Calculations on monoclinic Cu2CdSiSe3S (Cm) with DFT-r2SCAN yield a highest polar longitudinal frequency of 481 cm-1.
With WC, we obtain for Na4K2I5Cl (C2/m) (+2.4% shear strain between [010] and [001]) a mean electron mass of 0.32 m_e.
With r2SCAN with HSE06 band edges, we obtain for nitrogen replacing oxygen in monoclinic V2Te2O9 (P2_1/c) (4e Wyckoff site, (x, y, z) = (0.19, 0.64, 0.95)) a unpaired electrons (charge +3) of 0.00, a unpaired electrons (charge +2) of 1, a unpaired electrons (charge +1) of 0.00 and a unpaired electrons (charge -1) of 0.00.
Calculations on the Ir(111)/Si-terminated La2SiO5(010) interface with r2SCAN+rVV10 with HSE06 band edges yield an electron barrier of 2.93 eV.
Calculations on Ti2CGe MAX phase (P6_3/mmc) (+0.5% biaxial strain parallel to (10-10)) with r2SCAN+D3(BJ)-ATM yield a density of states within about 0.2 eV of the Fermi level of 0.385 states/eV per atom, an energy relative to the unstrained cell of 0.763 meV/atom and a mean in-plane stress, positive in tension of 1.803 GPa.
With DFT-r2SCAN, we obtain for orthorhombic Mo2O5F2 (Fmm2) a volume of 13.7 Å³/atom.
Calculations on T1-Mo5Si3 (under 4 GPa) with DFT-r2SCAN yield a volume of 14.0 Å³/atom. As measured, Mo5Si3 (I4/mcm) at ambient pressure has a volume of 14.17 Å³/atom (diffraction).
With DFT-HSE06, we obtain for Sn on Bi's site in Ca2AgBiS4 (Fmm2) (remark: further charges may be stable) a transition level above valence band (+1/-1) of 0.63 eV and a transition level below conduction band (+1/-1) of 0.67 eV.
With DFT-HSE06, we obtain for monoclinic Rb3NaTiO4 (P2_1/c) a theoretical band gap of 4.87 eV.
Calculations on orthorhombic Ba3Mg3Al8 (Immm) with DFT-r2SCAN yield a states at the Fermi level per eV per atom of its element (Ba 5d) of 0.30 and a states at the Fermi level per eV per atom of its element (Al 3p) of 0.23.
Calculations on triclinic LiAgGa2Se3Te (P1) with DFT-PBEsol yield a volume of 24.9 Å³/atom.
With r2SCAN shifted to the HSE06 gap, we obtain for Rb3YF7 (Cm) a refractive index at long wavelengths of 1.45, an electronic permittivity of 2.11, a refractive index at 589 nm of 1.48, a birefringence at long wavelengths of 0.114, a birefringence at 589 nm of 0.146 and a Abbe number of 17.
With revPBE, we obtain for triclinic K2Mo2O7 (P-1) (remark: it relaxed far from the starting structure) an energy of formation of -2.01 eV/atom.
With r2SCAN+U, we obtain for AgCoF3 (P-1) a net moment of 0.60 μB/atom.
With DFT-r2SCAN, we obtain for KNa4BiO5 (C2/m) a mean Bader basin volume (K) of 21.6 Å³, a mean Bader basin volume (Na) of 9.0 Å³, a mean Bader basin volume (Bi) of 13.5 Å³ and a mean Bader basin volume (O) of 18.7 Å³.
Calculations on iron replacing magnesium in inverse spinel MgGa2O4 (Imma) with r2SCAN with HSE06 band edges yield a transition level below conduction band (+3/+2) of 4.31 eV, a transition level above valence band (+2/+1) of 1.24 eV, a transition level below conduction band (+2/+1) of 3.31 eV, a transition level above valence band (+1/0) of 3.50 eV and a transition level below conduction band (+1/0) of 1.05 eV.
Calculations on BaSn2 (Fd-3m) with DFT-r2SCAN yield a bulk modulus of 40 GPa.
Calculations on tetragonal CuMoSbO6 (P4_2nm) with r2SCAN+U yield a site moments (Cu) of 0.70 μB and a site moments (Mo) of -0.55 μB.
With r2SCAN+rVV10 with HSE06 band edges, we obtain for the stannite Cu2CdGeTe4(001)/hexagonal MoTe2(0001) heterointerface a valence offset (film less substrate) of 0.701 eV and a conduction offset (film less substrate) of 0.0175 eV.
Calculations on the cubic RbHgF3(110)/hexagonal MoTe2(0001) heterointerface with r2SCAN+rVV10 with HSE06 band edges yield a valence offset (film less substrate) of -1.68 eV and a conduction offset (film less substrate) of -0.666 eV.
Calculations on rhenium replacing manganese in tetragonal Ti2MnIr2CoAl2 (P-4m2) (1 in every 4 substituted) with BEEF-vdW (remark: doubtful: it includes the strain energy of another functional's geometry) yield a substitution energy of 0.36 eV.
With DFT-PBEsol, we obtain for NiPt2Zn (P4/mmm) a density of states within about 0.4 eV of the Fermi level of 0.944 states/eV per atom.
With DFT-r2SCAN, we obtain for La4GeCBi (Cmcm) an electrons per atom (filled shells, La 5d) of 1.9, an electrons per atom (filled shells, La 4f) of 0.2, a band centre from the Fermi level (filled shells, La 4f) of -1.67 eV, an electrons per atom (filled shells, Ge 4s) of 1.5, a band centre from the Fermi level (filled shells, Ge 4s) of -7.82 eV and an electrons per atom (filled shells, Ge 4p) of 3.2.
Calculations on monoclinic Ba2Pd6PtP (C2/m) with DFT-r2SCAN yield an interband ε2 (0.5 eV) of 39, an interband ε2 (0.75 eV) of 32, an interband ε2 (1 eV) of 25, an interband ε2 (1.25 eV) of 22, an interband ε2 (1.5 eV) of 20 and an interband ε2 (2 eV) of 19.
With r2SCAN+rVV10, we obtain for the triclinic C12H12F4O8Zn (101) surface (P-1) (top layer H (out of HF), then H, half a plane of H2C2O2, F (out of HF) and H2CF) a surface energy of 0.19 J/m2.
Calculations on orthorhombic La2NiRu2 (Immm) with DFT-r2SCAN yield an interband ε2 (3 eV) of 19 and an interband ε2 (5 eV) of 7.3.
With r2SCAN + SOC, we obtain for holes in orthorhombic CaSc2O4 (Pnma) a Seebeck coefficient at 300 K (doping 1e+18 per cm³) of 628 μV/K, a Seebeck coefficient at 300 K (doping 1e+19 per cm³) of 430 μV/K, a Seebeck coefficient at 300 K (doping 1e+20 per cm³) of 240 μV/K and a Seebeck coefficient at 300 K (doping 1e+21 per cm³) of 94 μV/K.
With DFT-r2SCAN, we obtain for monoclinic AgInGa11 (C2/m) an electrons per atom (filled shells, Ga 4s) of 1.2, a band centre from the Fermi level (filled shells, Ga 4s) of -5.55 eV, an electrons per atom (filled shells, Ga 4p) of 1.9 and a band centre from the Fermi level (filled shells, Ga 4p) of -4.12 eV.
Calculations on Ba2BiTaO6 (C2/m) with DFT-r2SCAN yield a shear modulus of 46.3 GPa, a Young's modulus of 125 GPa, a Poisson ratio of 0.35, a density of 8.01 g/cm³, a hydrostatic bulk modulus of 136 GPa and a universal anisotropy index of 0.92.
Calculations on MnOF (P41212) with r2SCAN+U yield a mean spins with what they induce (Mn) of 4 μB.
With BLYP, we obtain for tetragonal BiOCl (P4/nmm) (remark: it relaxed far from the starting structure; without LO-TO splitting) a top optical phonon of 483 cm-1.
With DFT-HSE06, we obtain for selenium replacing silicon in melt-quenched amorphous Hf0.1818Si0.1818N0.1818O0.4545 (mean value for the sites sampled) (remark: this method missed its lab check in oxides; a learned potential made the glass; only 3 of 6 sites gave a value) a vertical level above valence band (charge 0 to -1) of 4.49 eV and a vertical level below conduction band (charge 0 to -1) of 0.03 eV.